{"formula": "Co₄Mn₃Ge", "sg": "I4/mmm", "case": "(001) surface plane, top layer 2 Co, then 2 Mn", "xc": "r²SCAN", "E_vac − E_F [eV]": 4.18}
{"formula": "ZnRu₄Ti₃", "sg": "R3̄m", "case": "(011̄2) surface plane, top layer half a layer of Ru, then TiZn", "xc": "r²SCAN", "E_vac − E_F [eV]": 4.14}
{"formula": "elemental rhodium", "case": "(111) surface plane", "xc": "r²SCAN", "E_vac − E_F [eV]": 5.14, "lab value": "work function 5.6 eV ((111) face)"}
{"formula": "AlPtSc", "sg": "Pnma", "case": "(210) surface plane", "xc": "r²SCAN", "E_vac − E_F [eV]": 3.98}
{"formula": "HgAgPd₂", "sg": "I4/mmm", "case": "(100) surface plane", "xc": "r²SCAN", "E_vac − E_F [eV]": 4.65}
{"formula": "Ti₃AlN₂ MAX phase", "case": "(0001) surface plane, top layer Ti, then N", "xc": "r²SCAN", "E_vac − E_F [eV]": 4.81}
{"formula": "Sn₄CuCo", "case": "(112̄0)-oriented slab, film thickness ~9 Å, {110}-oriented with respect to the parent cubic axes", "xc": "GGA-PBEsol", "E_vac − E_F [eV]": 4.33}
{"formula": "La3Nb8O24", "sg": "C2/m", "case": "(20-1) surface, ending in half a plane of O over Nb2O2", "xc": "r²SCAN", "E_vac − E_F [eV]": 3.86}
{"formula": "Yb₃LaS₆", "sg": "P2₁/m", "case": "(102̄) surface plane, top layer La, then S", "xc": "r2SCAN+rVV10", "E_vac − E_F [eV]": 5.32}
{"formula": "FeTaB", "sg": "P6̄2m", "case": "(101̄0) surface plane, top layer FeTaB, then Fe", "xc": "r²SCAN", "E_vac − E_F [eV]": 4.55}
{"formula": "Ba3Ag3Zn", "sg": "C2/m", "case": "(113) surface", "xc": "r²SCAN", "E_vac − E_F [eV]": 2.53}
{"formula": "Yb2Sn", "sg": "P63/mmc", "case": "(10-10) surface, ending in half a plane of Yb over YbSn", "xc": "r²SCAN", "E_vac − E_F [eV]": 3.12}
{"formula": "Cu₂RhMg₃", "sg": "P3̄m1", "case": "(101̄0) surface plane, 11.4-Å-thick slab", "xc": "HSE", "E_vac − E_F [eV]": 3.61}
{"formula": "Sr6FeIr2O12", "sg": "C2/m", "case": "(110) surface, ending in Sr over O and FeO", "xc": "r²SCAN", "E_vac − E_F [eV]": 3.07}
{"formula": "gold", "case": "(211) surface plane", "xc": "r²SCAN", "E_vac − E_F [eV]": 5.08, "lab value": "Au (Fm-3m): work function 5.1 eV (approximate value)"}
{"formula": "Rh₅HfY₄", "sg": "P4/mmm", "case": "(110) surface plane, 7.0-Å-thick slab", "xc": "HSE", "E_vac − E_F [eV]": 3.66}
{"formula": "Co₂Sc₃Ge₃", "sg": "Cmcm", "case": "(170) surface plane, ISPIN = 1", "xc": "GGA-PBEsol", "E_vac − E_F [eV]": 3.66}
{"formula": "Ca2Ni4ZnP3", "sg": "P-4m2", "case": "(001) surface, ending in Ni over ZnP", "xc": "r²SCAN", "E_vac − E_F [eV]": 4.22}
{"formula": "PtTiSe₄", "case": "Ta_{Ti} defect in a sheet, 1-in-6 replacement", "xc": "r²SCAN", "E_vac − E_F [eV]": 4.75}
{"formula": "BaPtGe3", "sg": "I4mm", "case": "(001) surface, ending in Pt over 2 Ge", "xc": "r²SCAN", "E_vac − E_F [eV]": 4.99}
{"formula": "η-AuSn4", "sg": "Ccce", "case": "(110) surface, ending in Sn over Sn", "xc": "r²SCAN", "E_vac − E_F [eV]": 4.26}
{"formula": "Ag₅AuY₆", "sg": "P2/m", "case": "(001) surface plane, 22.8-Å-thick slab", "xc": "GGA-PBEsol", "E_vac − E_F [eV]": 3.40}
{"formula": "PtYbGe", "sg": "Pnma", "case": "(001) surface plane, 14.9-Å-thick slab", "xc": "GGA-PBEsol", "E_vac − E_F [eV]": 3.03}
{"formula": "FeNb₄P", "sg": "P4/mcc", "case": "(110) surface plane, top layer Nb, then FeP", "xc": "r²SCAN", "E_vac − E_F [eV]": 3.83}
{"formula": "SnNiCuAg", "sg": "R3̄m", "case": "(101̄0) surface plane, 3.8-Å-thick slab", "xc": "GGA-PBEsol", "E_vac − E_F [eV]": 4.11}
{"formula": "Zr₂YN₃", "sg": "P3̄m1", "case": "(011̄1) surface plane", "xc": "r2SCAN+rVV10", "E_vac − E_F [eV]": 2.56}
{"formula": "Ti₅NaSe₈", "sg": "C2/m", "case": "(010) surface plane, top layer Ti5NaSe8, then Ti5NaSe8", "xc": "r²SCAN", "E_vac − E_F [eV]": 4.42}
{"formula": "PtN2", "sg": "Pa-3", "case": "(100) surface, ending in N over Pt", "xc": "r²SCAN", "E_vac − E_F [eV]": 4.77}
{"formula": "Na3Sn", "sg": "I4/mmm", "case": "(211) surface", "xc": "r²SCAN", "E_vac − E_F [eV]": 2.56}
{"formula": "Cu₂Ir₃", "sg": "R3̄m", "case": "(101̄1) surface plane, 9.2-Å-thick slab", "xc": "BEEF-vdW", "E_vac − E_F [eV]": 5.26}
{"formula": "ScBeSi", "sg": "P63/mmc", "case": "(11-24) surface", "xc": "r2SCAN+rVV10", "E_vac − E_F [eV]": 4.11}
{"formula": "GaNb₄C₂", "sg": "P6₃/mmc", "case": "(202̄1) surface plane", "xc": "r²SCAN", "E_vac − E_F [eV]": 3.98}